r2SCAN+rVV10 run on Fe4Co [I4/mmm] finished: cell volume per atom = 11.4 Å³ per atom
LDA run on B4PAsSb2 [R3m, No. 160], -0.5% uniaxial strain along [11-20] finished: cell volume per atom = 14.9 Å³ per atom
r2SCAN run on Ga3Tb [P6_3/mmc, No. 194] finished: cell volume per atom = 19.1 Å³ per atom [measured: Ga3Tb (Pm-3m): volume = 19.67 Å³/atom (diffraction)]
optB88-vdW run on ordered Mg0.25Cd0.5Zn0.25Se [Pm, No. 6], at 1 GPa finished: cell volume per atom = 26.7 Å³ per atom
MACE-MPA-0 (machine-learned potential) run on YCaSeS [P4mm, No. 99], 4 + 4 superlattice finished: cell volume per atom = 23.5 Å³ per atom
r2SCAN run on KBi2CuS4 [Cmc21] finished: cell volume per atom = 24.9 Å³ per atom [measured: volume = 24.71 Å³/atom (diffraction)]
r2SCAN+rVV10 run on PtY8Te4S3 [R-3m, No. 166] finished: cell volume per atom = 25.5 Å³ per atom
r2SCAN run on Zn2SrO3 [Immm, No. 71] finished: cell volume per atom = 12.3 Å³ per atom
BEEF-vdW run on RuPt3 [P4/nmm], at 2.5 GPa finished: cell volume per atom = 15.3 Å³ per atom
r2SCAN+rVV10 run on BiRbS2 [R-3m, No. 166] finished: cell volume per atom = 28.3 Å³ per atom
r2SCAN+rVV10 run on Ba3Te2Br [C2/m] finished: cell volume per atom = 40.5 Å³ per atom
r2SCAN run on PtKGe2 [Cmcm, No. 63] finished: cell volume per atom = 22.2 Å³ per atom
MACE-MPA-0+D3(BJ) (machine-learned potential) run on I2Br [C2, No. 5], -1% uniaxial strain along [100] finished: cell volume per atom = 41.0 Å³ per atom
r2SCAN run on Ag4ZnIn [C2/m] finished: cell volume per atom = 17.6 Å³ per atom
r2SCAN run on Pb3SeTe2 [Cmmm, No. 65], at 2 GPa finished: cell volume per atom = 29.0 Å³ per atom
r2SCAN+D3(BJ) run on HgPO2I [P2_1/m, No. 11] finished: cell volume per atom = 20.5 Å³ per atom
r2SCAN+rVV10 run on BePtSe3 [P63/mmc] finished: cell volume per atom = 21.6 Å³ per atom
TM run on Pd3W [I4/mmm, No. 139], +1% uniaxial strain along [110] finished: cell volume per atom = 14.7 Å³ per atom
TM run on ordered Mg0.5Hg0.5Se [I-42d, No. 122] finished: cell volume per atom = 27.5 Å³ per atom
PBEsol run on AgMg3Ca4Sr4 [P1, No. 1] finished: cell volume per atom = 38.0 Å³ per atom
r2SCAN+rVV10 run on vacancy-ordered double perovskite cesium platinum iodide finished: cell volume per atom = 40.4 Å³ per atom [measured: volume = 40.73 Å³/atom (diffraction)]
r2SCAN+rVV10 run on La4Ir2Au [R-3m] finished: cell volume per atom = 30.3 Å³ per atom
r2SCAN+U+rVV10 run on Na2SrMnCl6 [R3] finished: cell volume per atom = 25.3 Å³ per atom
r2SCAN run on CaMg2CdTe3Se [Immm] finished: cell volume per atom = 27.1 Å³ per atom